Computed values

r2SCAN with HSE06 band edges run on Li2HfO3 [C2/c], F on O's site, site 8f at 0.23 0.42 0.51 (remark: further charges may be stable) finished: no. of unpaired e⁻ (charge +1) = 0.00, no. of unpaired e⁻ (charge 0) = 1
r²SCAN run on Pt4GaSi3 [Pm] finished: shortest Pt–Si distance = 2.39 Å, shortest Pt–Ga distance = 2.52 Å
r2SCAN+rVV10 run on Rb3KU2Se6 [C2/m, No. 12] finished: cell volume per atom = 33 Å^3/atom
r²SCAN run on MgBeO2 [Pna21, No. 33] finished: ratio of bulk modulus to shear modulus = 2.05, longitudinal speed of sound = 9.57 km s⁻¹, shear sound velocity = 5.20 km s⁻¹, mean acoustic wave velocity = 5.80 km s⁻¹, θ_Debye = 829 K, minimal lattice thermal conductivity (k_min) = 2.6 W/mK
r²SCAN run on Zr3Nb2Ge3 [P63/mcm, No. 193], In_Ge, substituted fraction x = 1/12 finished: DOS within ~0.4 eV of EF = 0.534 states/eV per atom
r2SCAN+U run on BaCeCl4 [C2/c, No. 15] (remark: Two compounds that might be among its lowest competing phases, Ba9Ce6Cl34 (structure by analogy, space group I4/m, with 49 atoms in its primitive cell) and Ba8Ce7Cl34 (structure by analogy, space group I4/m, with 49 atoms in its primitive cell), went uncalculated, so the energy above the hull may be too low) finished: energy above hull (E_hull) = 16 meV atom⁻¹
r2SCAN+rVV10 run on La2FeS4 [Fd-3m] finished: cell volume per atom = 27 Å^3/atom
r²SCAN run on Ca2HfZrN4 [P2/m, No. 10] finished: bulk modulus K = 178 GPa
QSGW with the vertex run on ordered Mg0.5Zn0.5O [P4/nmm, No. 129] finished: quasiparticle band gap from QSGW including vertex corrections = 5.21 eV, vertex-corrected QSGW direct band gap = 6.36 eV; vs measured: Mg0.5Zn0.5O (alloy): band gap 4.5 eV (film, metastable solid solution); Mg0.5Zn0.5O (alloy, P63mc): band gap 4.5 eV (film)
HSE06 run on SrCa2SnTe4 [P2/m, No. 10] finished: computed Eg = 2.3 eV
r²SCAN run on SrCaAuGa [Amm2] finished: ε2 at 0.5 eV excluding the intraband (Drude) term = 46, ε2 at 0.75 eV excluding the intraband (Drude) term = 35, ε2 at 1 eV excluding the intraband (Drude) term = 24, ε2 at 1.25 eV excluding the intraband (Drude) term = 21, ε2 at 1.5 eV excluding the intraband (Drude) term = 14, ε2 at 2 eV excluding the intraband (Drude) term = 9.6
r²SCAN run on Cu5Au6Si [Immm, No. 71] finished: shortest Au–Si distance = 2.61 Å, shortest Cu–Au distance = 2.62 Å
r²SCAN run on amorphous Al68Si32 oxynitride with 31% N (remark: a learned potential made the glass) finished: ε(0) = 8.432
HSE06 run on Ni2CoPdTe6 [R3, No. 146] finished: computed Eg = 0.0 eV
r²SCAN run on m-hafnium oxide, Lu_Hf-Ba_Hf associate (remark: the host may rearrange around Ba_Hf–Lu_Hf(0); the host may rearrange around Ba_Hf(+1); a lower state of Ba_Hf(+1) may be missing) finished: binding energy Eb (Ba_Hf^+ + Lu_Hf^- -> (Ba_Hf–Lu_Hf)^0, isolated defects minus complex) = 0.43 eV
r2SCAN+DMFT at 600 K with a fixed double counting, paramagnetic run on K3Ti4(CN2)8 [P-3m1, No. 164], double counting: fixed, bands: r2scan, kelvin: 600 finished: DMFT gap in the paramagnetic phase = 0.0 eV, maximum single-axis long-lived local moment of the paramagnetic phase from DMFT = 0.50 μ_B, highest DMFT-calculated instantaneous local moment along the quantization axis = 1.41 μ_B
r2SCAN+rVV10 run on RbTl2AuO2 [Pnnm, No. 58] finished: density of states effective mass for electrons = 0.68 m_e, conduction band effective density of states Nc at 300 K = 1.4e+19 cm⁻³, energy difference between the first and second conduction bands = 0.48 eV, valence-band hole effective mass = 2.2 m_e, hole DOS mass mdh = 3.6 m_e, effective density of states in the valence band at 300 K = 1.7e+20 cm⁻³
PBEsol run on Ba4Ni3H12 [Im-3m] finished: magnetic moment = 0.0 μB per atom
r2SCAN+D3(BJ) run on C6H5BrN2 [P-1, No. 2], under 1 GPa (remark: doubtful) finished: CBM effective mass = 2.70 m_e
PBEsol run on Sc2Se3 [Immm], +1% uniaxial strain along [010] finished: lowest Γ-point phonon frequency excluding acoustic modes (imaginary reported as negative) = 69.45 cm⁻¹
r²SCAN run on BaCuSn2 [Cmcm] finished: electronic density of states at the Fermi level N(EF) = 0.31 per eV per atom
r²SCAN run on Sr2ZnSnS5 [Cmc21] finished: bulk modulus K = 47 GPa
r2SCAN+rVV10 run on MgCd4Se5 [I-4], at 300 K finished: κ_lat (a axis) = 4.5 W/mK, lattice thermal conductivity along [010] = 4.5 W/mK, c-axis lattice thermal conductivity = 3.8 W/mK
r²SCAN run on La2Pd5Zn4 [Fmmm, No. 69] finished: shortest Pd–Zn distance = 2.49 Å, shortest La–Zn distance = 3.21 Å